cinnabar HgTe in P3121 / HSE06 hybrid DFT / theoretical electronic band gap 1.0 eV [observed: HgTe (F-43m): band gap 0 eV (a semimetal, at an unstated temperature)]
BiAgP2S6 in P-1, No. 2, on the r2SCAN+rVV10 structure / PBE0 (remark: it relaxed far from the starting structure) / theoretical electronic band gap 2.6 eV [observed: band gap 1.7 eV (powder, 295 K, diffuse reflectance)]
Rh2Ni in Immm / r2SCAN+rVV10 / theoretical electronic band gap 0.0 eV
intermetallic MnZn5 in Cmmm, No. 65 / HSE06 hybrid DFT / theoretical electronic band gap 0.0 eV
Mg5ZnN4 in Pmmn / HSE06 hybrid DFT / theoretical electronic band gap 2.0 eV
intermetallic Ni3Ir8 in C2/m, No. 12 / r2SCAN meta-GGA / theoretical electronic band gap 0.0 eV
rubidium magnesium bismuth chloride (RbMgBiCl6) in P312, No. 149, at 4.5 GPa / r2SCAN0 / theoretical electronic band gap 5.9 eV
magnesium zinc oxide (MgZnO2) in P3m1, No. 156, 2 + 2 superlattice / r2SCANh / theoretical electronic band gap 3.0 eV [observed: Mg0.5Zn0.5O (alloy): band gap 4.5 eV (film)]